Simulation summary

| Crystal | Space group | System | Functional | Remark | Result | experimental value |
|---|---|---|---|---|---|---|
| BaGeOTeSe | #19 | - | HSE06+D3 | - | net magnetic moment μ 0.00 μB/atom | - |
| YCu2In | #225 | in the unit cell of YAg2In | SCAN | - | electronic density of states near the Fermi level (within about 0.2 eV) 0.359 states/eV per atom; mean Fermi speed 7.214 10⁵ m/s | - |
| Cs2CdF4 | #139 | - | r2SCAN meta-GGA | - | theoretical band-gap energy 4.88 eV | - |
| YNiAl4 | #63 | - | the RPA on formation and cohesion (on PBEsol's orbitals) | - | RPA-calculated E_form -0.57 eV/atom | formation enthalpy = -327 kJ/mol (high-temperature direct synthesis calorimetry) |
| potassium hexaiodotechnetate(IV) | #87 | - | r²SCAN+rVV10 | - | largest atomic magnetic moment 2.36 Bohr magnetons; Js 0.00 T; E(lowest non-FM order) − E(FM) -9.5 meV per magnetic atom | - |
| LaPtSi3 | I4mm | - | isotropic Eliashberg theory in r²SCAN | - | isotropic Eliashberg Tc 0.3 K | - |
| CuAl3 | I4/mmm | - | r2SCAN meta-GGA | - | volume 14.7 Å³ per atom | - |
| Fe4Pt9Au3 | Pm-3m | - | r2SCAN meta-GGA | - | mass density 17.70 g/cm3; energy of cohesion 5.21 eV/atom; density of states at the Fermi level 0.414 per eV per atom | - |
| Rh2AlZn | #123 | - | AM05 | - | electronic density of states near the Fermi level (within about 0.4 eV) 0.324 states/eV per atom; mixing enthalpy with respect to Pm-3m RhZn and Pm-3m RhAl -55.71 meV/atom | - |
| NaCa2 | #166 | - | PBE+D3 | - | ΔHf 0.03 eV/atom | - |
| Ti3VO6 | #5 | - | r²SCAN+U+rVV10 | - | mass density 4.49 g/cm3 | - |
| Ca | I4/mmm | - | r2SCAN meta-GGA | - | ΔHf 0.02 eV/atom | - |
| HfScN2 | #123 | superlattice period 1 + 1 | DFT (PBE) | - | volume 11.5 Å³ per atom | - |
| NaZnP | #194 | - | HSE06 hybrid DFT | - | ΔHf -0.50 eV/atom | - |
| WMoS2Se2 | #8 | 2D form, 1 layer thick | PBE+D3(BJ) | - | cleaving energy 0.54 J m-2 | - |
| InGa3Te4 | #156 | under uniaxial strain of +1% in the [1-100] direction | DFT-LDA | doubtful: the gap is so narrow that the bands may be crossed or inverted | theoretical band-gap energy 0.03 eV | - |